DFT results

compound & space group & system & method & remark & theoretical smallest direct gap [eV] & measured \\
\hline
lonsdaleite Si & - & - & GW (G0W0 from LDA) & - & 1.603 & Si (Fd-3m): smallest direct gap 3.3 eV (298 K) \\
(0001)-oriented rhombohedral CdSnO3 surface & - & 14.8 Å film & PBE & - & 1.638 & bulk CdSnO3 (ilmenite, R-3): band gap 3.07 eV \\
MgZn7O8 & Pm & -0.8% uniaxial strain along [010] & HSE06+D4 & - & 2.652 & - \\
HgZnTe2 & P-4m2 & - & WC & doubtful: the gap is so narrow that the bands may be crossed or inverted & 0.020 & - \\
BaS3 & P-421m & - & HSE06 & - & 2.419 & BaS3 (P-421m): optical gap 2.6 eV (give or take 0.1, at room temperature, from a Tauc plot of transmittance, on a polycrystalline film) \\
KScTi2O6 & Pmm2 & - & LAK & - & 3.683 & - \\
rock-salt LiCl & Fm-3m & +3% biaxial strain in the (110) plane, other dimensions held & HSE06@PBE & - & 7.321 & unstrained LiCl (Fm-3m): band gap 9.4 eV \\
tetragonal PdO & P42/mmc & - & HSE06 & - & 0.929 & optical gap 0.6 eV (298 K, diffuse reflectance) \\
WMo3O8 & P-6m2 & - & HSE06@PBE & - & 2.074 & - \\
rock-salt RbI & Fm-3m & at 4 GPa & GW (G0W0 from PBE) & - & 6.340 & RbI (rocksalt, Fm-3m) at ambient pressure: band gap 6.1 eV \\
SiC & P3m1 & +2% uniaxial strain along [1-100] & GW (G0W0 from PBE) & - & 2.991 & unstrained SiC (3C, F-43m): smallest direct gap 6.0 eV (298 K) \\
brannerite-type ThTi2O6 & - & - & LAK & - & 3.917 & - \\